Computed values

[r²SCAN+rVV10] Ba3V2O8 (space group R-3m, no. 166), Rb-on-Ba substitution (Rb_Ba) (6-fold site), 1 out of 6: substitution energy = 5.7 eV
[HSE06 hybrid DFT] KUS3 (space group Pm-3m, no. 221): calculated band gap = 1.6 eV
[r2SCAN meta-GGA] BaPdCuP2 (space group I-4m2, no. 119): volume = 19 Å³/atom
[r²SCAN+rVV10] Rb2NaPaTe4 (space group P2/m): mean Bader basin volume (Rb) = 30.3 Å³, mean Bader basin volume (Na) = 10.2 Å³, mean Bader basin volume (Pa) = 22.7 Å³, mean Bader basin volume (Te) = 52.2 Å³
[r2SCAN meta-GGA] Pr3NS3 (space group Pnma, no. 62): formation energy = -2.2 eV/atom
[r²SCAN+SOC] CrFe2Al (space group F-43m): net magnetic moment = 1.9 μB/atom; vs measured: CrFe2Al (L2_1, Fm-3m): saturation moment per atom = 0.417 μB
[r2SCAN meta-GGA] TiTe (space group P63/mmc): volume = 23 Å³/atom; vs measured: volume = 20.34 Å³/atom (diffraction)
[r2SCAN meta-GGA] AuAsO3 (space group C2/m), at 600 K: cubic forces at classical thermal displacements percent of harmonic = 18, four phonon percent of heat carrying phonons scattering = 15, tunnelling percent of conductivity = 4
[r2SCAN meta-GGA] ZrAuIn (space group F-43m): net magnetic moment = 0.0 μB/atom
[r²SCAN+rVV10] Ga2UBr8 (space group C2/m, no. 12): calculated least direct gap = 1.18 eV, calculated band gap with spin-orbit coupling = 0.96 eV
[r2SCAN meta-GGA] ordered ScAs0.8P0.2 (space group I4/m, no. 87): mean interband ε2 from 800 to 2500 nm = 7.9
[r2SCAN meta-GGA] Mg8Rh2Cu (space group C2/m, no. 12): elastic constant (C46) = 6.4 GPa
[r2SCAN meta-GGA] CrFe2Rh2 (space group C2/c, no. 15): log moment slope with log volume = 0.90, hydrostatic bulk modulus = 177 GPa
[HSE06 hybrid DFT] KTlO (space group C2/m), (100) surface, ending in K over Tl, from the bulk band edges: surface ionization energy = 3.8 eV
[r2SCAN meta-GGA] Ca2(AsO4)Cl (space group Pbcm): electrons per atom (filled shells, As 4s) = 0.5, band centre from the valence band top (filled shells, As 4s) = -7.96 eV, electrons per atom (filled shells, As 4p) = 1.2, band centre from the valence band top (filled shells, As 4p) = -4.55 eV, electrons per atom (filled shells, O 2p) = 5.1, band centre from the valence band top (filled shells, O 2p) = -2.24 eV
[r2SCAN meta-GGA] Ba2Pt3AgGa4 (space group P-4m2, no. 115): states at the Fermi level per eV per atom of its element (Ba 5d) = 0.58, states at the Fermi level per eV per atom of its element (Pt 5d) = 0.30, states at the Fermi level per eV per atom of its element (Ag 4d) = 0.070, states at the Fermi level per eV per atom of its element (Ga 4s) = 0.066, states at the Fermi level per eV per atom of its element (Ga 4p) = 0.66
[r2SCAN meta-GGA] IrAgZn6 (space group Pmm2, no. 25), Mössbauer hyperfine parameters of 193Ir: isomer shift against Ir metal (Ir) = -0.80 mm/s
[r2SCAN meta-GGA] La5O2NS4 (space group C2/m, no. 12): mean on site force constant (La) = 157 N/m, mean on site force constant (O) = 117 N/m, mean on site force constant (N) = 133 N/m, mean on site force constant (S) = 89 N/m
[HSE06, as a correction to r²SCAN+rVV10] chalcopyrite ZnGeP2(110) surface (space group I-42d, no. 122): surface ionisation energy by HSE06 at the most stable face = 5.66 eV, surface electron affinity by HSE06 = 3.78 eV; vs measured: ZnGeP2 (I-42d): surface electron affinity = 3.58 eV
[r2SCAN meta-GGA] RuS2 (space group Pnnm, no. 58): energy above hull = 31 meV/atom, cohesive energy = 4.74 eV/atom, density = 5.95 g/cm³; vs measured: RuS2 (Pa-3): cohesive energy = 4.88 eV per atom; RuS2 (laurite, Pa-3): density = 6.23 g/cm³ (calculated from X-ray cell)
[r2SCAN meta-GGA] La4Pd12Zn (space group Im-3m, no. 229): mean Bader charge (La) = 1.54 e, mean Bader charge (Pd) = -0.53 e, mean Bader charge (Zn) = 0.24 e
[r2SCAN meta-GGA] ZrNiGeAs (space group P4/nmm, no. 129): log moment slope with log volume = -0.47, hydrostatic bulk modulus = 139 GPa
[r2SCAN meta-GGA] MgHf5Co6 (space group Immm): formation energy = -0.3 eV/atom
[r2SCAN meta-GGA] YRuSi (space group Pnma): resistivity rise at 300 K = 0.37 % per K, resistivity at 77 K = 10 μΩ cm, resistivity of 8nm wire along best of three axes at 300 K = 55 μΩ cm, current weighted mean free path at 300 K = 2.6 nm, Drude lifetime at 300 K = 7.7 fs, electronic thermal conductivity by Wiedemann Franz at 300 K = 10 W/(m K)